| formula | cell volume [Å³], measured |
|---|---|
| LaCoSi (P4/nmm, 6 atoms per cell, polycrystal, X-ray diffraction) | 118 |
| BaMg2 (P63/mmc, 12 atoms per cell, diffraction) | 410 |
| BaEr2CuO5 (Pnma, 36 atoms per cell, diffraction) | 487 |
| K3AlAs2 (P-1, Z = 8, diffraction) | 1520 |
| PbSeO3 (P21/c, Z = 8, diffraction) | 635 |
| SrV3O7 (Pmmn, Z = 2, 225 K, diffraction) | 295 |
| C8H8Cl2CuNO2 (P-1, Z = 2, 296 K, diffraction) | 498 |
| NbC (face-centred cubic, Fm-3m, Z = 4) | 89 |
| Bi4Ge3O12 (eulytite type, I-43d, Z = 4) | 1170 |
| MnNb4S8 (P63/mmc, Z = 2, diffraction) | 478 |
| W (β, cubic, Pm-3n, 8 atoms per cell) | 128 |
| GdInO3 (hexagonal, P63cm, Z = 6) | 428 |
| K2PtCl6 (K2PtCl6 type, Fm-3m, 36 atoms per cell, X-ray diffraction) | 928 |
| NdP (Fm-3m, 8 atoms per cell, diffraction) | 183 |
| MoSi2 (CaC2 type, I4/mmm, 6 atoms per cell) | 81 |
| UTi2O6 (C2/m, 18 atoms per cell, diffraction) | 224 |